Task: estimate the r2SCAN result for hexagonal ZrAs [P6_3/mmc, #194] (starting prototype: NiAs).
Answer: theoretical bandgap energy 0.00 eV

Q: What does HSEsol give for tetragonal SnAlCuSe4 [I-4, #82]?
A: The theoretical bandgap energy is 1.75 eV.
In experiments on SnAlCuSe4 (tetragonal), the band gap is 1.9 eV.

Q: What does LDA (VWN) give for tetragonal TlZnYC2 [P-4m2, #115] (lattice fixed to that of ScZnTlC2)?
A: The theoretical bandgap energy is 0.00 eV.

Task: estimate the B3LYP result for wurtzite BP (at 8 GPa).
Answer: theoretical bandgap energy 2.35 eV
As measured, BP (adamantine, F-43m) at ambient pressure has a band gap of 2.0 eV (300 K).

Q: What does HSE06@PBE give for antifluorite Li2S [Fm-3m, #225]?
A: The theoretical bandgap energy is 4.31 eV.

Task: estimate the DD-r²SCANH with spin-orbit coupling result for tetragonal Sn2AlCuP4 [I-4, #82].
Answer: theoretical bandgap energy 1.44 eV

Task: estimate the HSE06 result for tetragonal spinel TiZn2O4.
Answer: theoretical bandgap energy 4.16 eV
As measured, TiZn2O4 (cubic inverse spinel, Fd-3m) has an optical gap of 3.44 eV (direct Tauc plot, phase assigned within multiphase powder, diffuse reflectance Tauc plot).

Task: estimate the PBE result for tetragonal Co2RuTa [P4/mmm, #123].
Answer: theoretical bandgap energy 0.00 eV

Q: What does HSE06 give for BaAlBO4 [F-43m]?
A: The theoretical bandgap energy is 5.51 eV.

Task: estimate the HSE06@PBE result for tetragonal Li2ClF [P4/mmm, #123].
Answer: theoretical bandgap energy 7.87 eV

Q: What does HSE06@PBE give for hexagonal La2O3 [P-3m1, #164] ((0001) biaxial strain, ε = -2.4%)?
A: The theoretical bandgap energy is 5.70 eV.
When unstrained La2O3 (hexagonal, P-3m1) is measured, the band gap is 5.8 eV.

Q: What does HSE06@PBE give for rhombohedral KSe3Br [R3m, #160]?
A: The theoretical bandgap energy is 1.99 eV.

Q: What does DD-r²SCANH with spin-orbit coupling give for monoclinic Sn2InKS6 [Cm, #8]?
A: The theoretical bandgap energy is 3.25 eV.
When Sn2InKS6 (layered SnS2-derived, trigonal, R-3m) is measured, the band gap is 2.17 eV (powder, 300 K, UV-Vis diffuse reflectance).

Task: estimate the HSE06@PBE result for a two-dimensional crystal of PtO2.
Answer: theoretical bandgap energy 3.22 eV

Q: What does GW (G0W0 from LDA) give for 2H-WSe2 [P6_3/mmc, #194]?
A: The theoretical bandgap energy is 1.42 eV.
In experiments on WSe2 (P63/mmc), the band gap is 1.2 eV (layer-type).

Task: estimate the PBE result for cubic RhLiP [F-43m, #216].
Answer: theoretical bandgap energy 0.00 eV

Task: estimate the HSE06@PBE result for rock-salt SrS ((001) biaxial strain, ε = -1.5%).
Answer: theoretical bandgap energy 3.40 eV
In the lab, unstrained SrS (Fm-3m) shows a band gap of 4.1 eV (298 K).

Q: What does r2SCAN give for CaMoO4 [I41/amd]?
A: The theoretical bandgap energy is 4.10 eV.
In the lab, CaMoO4 (tetragonal scheelite, I41/a) shows a band gap of 4.5 eV (single crystal, optical absorption).

Task: estimate the GW (G0W0 from PBE) result for hexagonal diamond Si [P6_3/mmc, #194] (under biaxial strain of +3% in the (0001) plane, other dimensions fixed).
Answer: theoretical bandgap energy 0.94 eV
As measured, unstrained Si (4-layer polytype, P63/mmc) has a band gap of 1.2 eV (optical transmission).

Q: What does r²SCAN+rVV10 give for cubic YRa2SbO6 [Fm-3m, #225]?
A: The theoretical bandgap energy is 4.46 eV.

Task: estimate the LDA result for β-GaInO3.
Answer: theoretical bandgap energy 1.61 eV
In experiments on it, the band gap is 3.3 eV (β-Ga2O3 type, approximate).

Q: What does HSE06@PBE give for O3-NaRhO2 [R-3m] (+3% biaxial strain in the (11-20) plane)?
A: The theoretical bandgap energy is 2.80 eV.
As measured, unstrained NaRhO2 (R-3m) has a band gap of 1.8 eV (298 K, UV-vis diffuse reflectance).

Task: estimate the HSE06 result for GaSn2Br4Cl [I4/mcm].
Answer: theoretical bandgap energy 3.30 eV

Task: estimate the r²SCAN+rVV10 result for tetragonal TaRbN2Br6 [I-4m2, #119].
Answer: theoretical bandgap energy 2.13 eV

Task: estimate the r²SCAN+D3(BJ) result for BaO [P63/mmc].
Answer: theoretical bandgap energy 2.57 eV
In the lab, BaO (cubic, Fm-3m) shows a band gap of 3.8 eV (300 K).

Q: What does r2SCAN give for MgNiSi [P4/nmm]?
A: The theoretical bandgap energy is 0.00 eV.

Q: What does HSE06 give for monoclinic Hg3Li2Cs2S5 [Cm, #8]?
A: The theoretical bandgap energy is 1.88 eV.

Task: estimate the r2SCAN result for tetragonal BiLa2 [I4/mmm, #139].
Answer: theoretical bandgap energy 0.00 eV

Task: estimate the LDA result for tetragonal TiPbO3 [P4mm, #99].
Answer: theoretical bandgap energy 1.56 eV

Q: What does HSE06 give for orthorhombic TiCoLiO4 [Imma, #74]?
A: The theoretical bandgap energy is 3.53 eV.

Q: What does PBE give for hexagonal AgCl3 [P-6m2, #187]?
A: The theoretical bandgap energy is 1.43 eV.

Task: estimate the HSE06@PBE result for β-SrCN2 [R-3m, #166] (under biaxial strain of +1.6% in the (0001) plane, other dimensions fixed).
Answer: theoretical bandgap energy 4.29 eV